formula, symmetry, method, remark, K0 [GPa], measured
Cu3Si, "I4/mmm, tetragonal", DFT-r2SCAN, -, 162, -
Co21Ge2B6, "Fm-3m, cubic", DFT-r2SCAN, -, 232, -
La3Fe2Ge2N3, I4/mmm, DFT-r2SCAN, -, 126, -
V3NiP4, "Pm, monoclinic", DFT-r2SCAN, -, 128, -
sphene (CaTiSiO5), "C2/c, monoclinic", RPBE, -, 112, "bulk modulus = 131.4 GPa (titanite structure, A2/a, isothermal, high-pressure phase, fit to data above 3.6 GPa, K' fixed at 4, high-pressure X-ray diffraction)"
Ba2TcH7, "Cm, monoclinic", DFT-PBEsol, -, 38, -
Gd2MnAl3, "R-3m, rhombohedral", DFT-r2SCAN, -, 74, -
CsCa(NO2)3, R3, DFT-r2SCAN, -, 29, -
MnHgSSe, "P3m1, trigonal", MACE-MPA-0 (machine-learned potential), not the ground state, 44, -
MgZr2Mo, P4/mmm, DFT-r2SCAN, -, 86, -
Hf2NiP2, P63/mmc, DFT-r2SCAN, -, 178, -
CoAuO2, "P63/mmc, hexagonal", DFT-r2SCAN, -, 214, -
Hf5TaC6, "C2/m, monoclinic", DFT-r2SCAN, -, 262, -
Mg4Bi2O, "I4/mmm, tetragonal", MACE-MPA-0 (machine-learned potential), -, 42, -
MnCoP, "Pnma, orthorhombic", DFT-r2SCAN, -, 172, -
Y2HfIr4Ga3, P-4m2, DFT-r2SCAN, -, 146, -
Sc4ZrAg5, P4/mmm, PET-OMat-S (machine-learned potential), -, 82, -
Hf4GaP, "I422, tetragonal", DFT-r2SCAN, -, 143, -
Sn3GeO8, Immm, DFT-r2SCAN, -, 213, -
β-Mg2Si, -, DFT-PBEsol, -, 57, bulk modulus = 55 GPa
Na2Sn(BO3)2, "R-3, rhombohedral", DFT-r2SCAN, -, 94, -
ZrNiCuAl, P-6m2, EAM (force field), -, 106, -
ZrPd2Pt8, "C2/m, monoclinic", DFT-r2SCAN, -, 236, -
CuAuSn2Se4, "Fmm2, orthorhombic", r2SCAN+rVV10, -, 36, -